Q: What does r2SCAN give for Be2SbI (space group Pna21)?
A: The electronic part of the relative permittivity at the r²SCAN level is 7.01.

Task: estimate the PBEsol result for AlTe (space group I4/mcm).
Answer: V/N 26.2 A^3/atom

Task: estimate the r²SCAN with HSE06 band edges result for the v_Cd defect in ordered Mg₀.₅Hg₀.₂₅Cd₀.₂₅S (space group I-42m) (remark: further charges may be stable).
Answer: FWHM at 300 K of the luminescence from electron capture by a centre of charge -1 0.44 eV

Q: What does r2SCAN give for Pt7Ag (space group Fm-3m)?
A: The mean Pt Bader volume is 15.8 Å^3 and the mean Ag Bader volume is 13.1 Å^3.

Q: What does r²SCAN+rVV10 give for ZrRuF₈ (space group P-1) (remark: the magnetic order is undecided)?
A: The highest magnetic moment on any atom is 1.06 Bohr magnetons, the saturation magnetic polarisation J_s is 0.18 T and the energy advantage of parallel spin alignment over the best alternative arrangement is -1 meV per magnetic atom.

Measurements on LiCoO2 (R-3m) find a bulk modulus of 149 GPa (powder, high-pressure X-ray diffraction).
Q: What does r²SCAN+D3 give for HT-LiCoO₂?
A: The bulk modulus B_0 is 170 GPa.

Task: estimate the r2SCAN result for RaSeO₃ (space group P2₁/m).
Answer: E_hull 0.0 meV/atom, cohesive energy per atom 4.52 eV atom⁻¹, density ρ 6.25 g/cm^3 and SOC-corrected formation energy -2.009 eV atom⁻¹

Q: What does HSE06 on a learned potential's paths give for S vacancy migration in Ba₄SnS₅ (space group I4) (ion charge: -2, path: the easiest)?
A: The migration barrier is 1.01 eV.